formula, symmetry, case, measured, method, result
tetragonal Tc2Al, "I4/mmm, No. 139", -, -, r2SCAN, depth of absorption at 30.4 nm by TDDFT 29.5 nm; depth of absorption at 58.4 nm by TDDFT 6.8 nm; reflectance at 30.4 nm by TDDFT 0.17 %; reflectance at 58.4 nm by TDDFT 23.3 %
MnThN2, P3121, -, -, r2SCAN, lead of parallel spins over the best other order -351 meV per magnetic atom
galena (PbS), Fm-3m, at 2 GPa, "PbS (Fm-3m) at ambient pressure: volume 26.06 Å³/atom (250 K, diffraction)", PBEsol, volume 25 Å³/atom
tetragonal Nb4CoBe, "I422, No. 97", -, -, r2SCAN, energy of formation -0.1 eV/atom
trigonal RuPd2, "P-3m1, No. 164", -, -, PBE, density 11.73 g/cm³; energy above competing phases 36 meV/atom; cohesive energy 4.69 eV/atom; states at Fermi level 1.63 per eV per atom
cubic Ca3PtN, "Pm-3m, No. 221", -, -, r2SCAN+rVV10, net moment 0.0 μB/atom
rhombohedral Ca2NCl, "R-3m, No. 166", -, -, r2SCAN, net moment 0.0 μB/atom
CsGaS2-mC16, -, -, -, r2SCAN, "highest vibration at Γ, without the longitudinal shift 390 cm⁻¹; strongest Raman line between 120 and 400 cm⁻¹ 350 cm⁻¹; scattering efficiency of the strongest Raman line between 120 and 400 cm⁻¹ 349.5 10⁻⁹ per cm and steradian; scattering efficiency of all the Raman lines between 120 and 400 cm⁻¹, longitudinal ones aside 629.0 10⁻⁹ per cm and steradian; share of the strongest Raman line between 120 and 400 cm⁻¹ in the spectrum's area 46 %"
orthorhombic LiVF3, "Fddd, No. 70", -, -, r2SCAN+rVV10, density 3.58 g/cm³; energy above competing phases 49 meV/atom; cohesive energy 4.91 eV/atom
Co2Ni7H, P-31m, -, -, r2SCAN, energy above competing phases 30 meV/atom; states at Fermi level 0.99 per eV per atom
orthorhombic TiMn2Pt3Sb3, "Imm2, No. 44", -, -, r2SCAN+rVV10, energy of formation -0.7 eV/atom
Ti, Fm-3m, "(111) surface, 4.7 Å film", Ti (phase not stated): work function 4.53 eV (thermionic), vdW-DF-cx, work function 4.4 eV